With PET-OMAD, anharmonic (SCPH), on a structure that the potential relaxed and DFT didn't, we obtain for monoclinic BiPb3AgTe5 in Cm (temperature: 600) a minimum static SCPH frequency in the supercell at 600 K with a machine-learning interatomic potential of -26 cm-1, a lowest cell-doubling ω_static (SCPH, 600 K, MLIP) of -26 cm-1, a static-limit frequency of the softest q = 0 optical phonon at 600 K from SCPH with a machine-learned force field of -26 cm-1, a static ω(Γ) of the lowest optical mode, if IR-active, at T = 600 K (SCPH, MLIP) of -26 cm-1, a σ^A(600 K) from SCPH using an ML potential of 0.56 and a V(600 K) from SCPH with an ML potential of 32.44 Å^3/atom. Calculations on cubic SrF2 (-0.75% biaxial strain in the (110) plane) with WC yield a volume of 15.8 Å^3/atom. Measurements on unstrained SrF2 (Fm-3m) find a volume of 15.54 Å³/atom (diffraction). Calculations on rhombohedral Fe17Y2C3 in R-3m with DFT (r2SCAN) yield a maximum local magnetic moment of 3.00 μ_B, a μ_0M_s of 1.78 T, an abs((N_↑ − N_↓)/(N_↑ + N_↓)) at EF of 39 % and an energy advantage of parallel spin alignment over the best alternative arrangement of 137 meV per magnetic atom. Experiment gives Fe17Y2C3 (phase not stated) a saturation magnetisation of 1.26 T. Calculations on Ti3Co5B2 in P4/mbm with DFT (r2SCAN) yield a mass density of 7.09 g/cc. With HSE06+D3, we obtain for rhombohedral Mg2TeSe in R32 a formation energy per atom of -0.99 eV atom⁻¹. With DFT (PBEsol), we obtain for cubic Al4SbP3 in P-43m a G_VRH of 40.06 GPa, an E_Hill of 102.2 GPa, a max. Γ phonon freq. (computed cell) of 403.6 cm-1, an enthalpy of mixing ΔH_mix from the F-43m end members AlSb and AlP of 59.38 meV/atom, a ν_VRH of 0.276 and an empirically predicted hardness HV of 6.049 GPa. With DFT (r2SCAN), we obtain for Li2MnO2 in P-3m1 a maximum local magnetic moment of 4.22 μ_B, a μ_0M_s of 0.00 T and an energy advantage of parallel spin alignment over the best alternative arrangement of -32 meV per magnetic atom. Calculations on trigonal Al2Cs2Sb2O7 in P-3m1 with DFT (r2SCAN) yield a mass density of 4.41 g/cc, a formation energy ΔEcp relative to the most competing phases of -47 meV/atom and a cohesive energy of the solid of 4.90 eV atom⁻¹.